Calculated properties

Li3Al2 (space group R-3m) / r²SCAN / abs. cross section per particle volume (small sphere in water, 400–700 nm) 8.0 μm²/μm³ / abs. cross section per particle volume (small sphere in water, 700–1350 nm) 9.5 μm²/μm³
ScAl3 (space group P63/mmc) / r²SCAN / shear elastic modulus 53.0 GPa / Young's modulus of elasticity 133 GPa / transverse contraction ratio 0.25 / calculated density 3.04 g/cc / bulk modulus B 88.0 GPa / A^U 0.75 [experimental value: ScAl3 (L12 ordered cubic, Pm-3m): bulk modulus 91.5 GPa (298 K); ScAl3 (L1_2, Pm-3m): shear modulus 68 GPa (298 K), Young's modulus 166 GPa (298 K), Poisson's ratio 0.22 (298 K); ScAl3 (Pm-3m): density 3.032 g/cm³ (X-ray density)]
a-S<sub>49</sub>Se<sub>33</sub>Ga<sub>18</sub> / r²SCAN+rVV10 (remark: a learned potential made the glass; this method failed its lab check; its conductivities tend to be low) / Allen-Feldman thermal conductivity at 300 K 0.160 W m-1 K-1 / α(300 K) 0.113 mm²/s
tetragonal sodium lanthanum titanate (space group #123), +2% isotropic strain within the (100) plane / PET-OMAD-S (machine-learned potential) / V/N 12.0 A^3/atom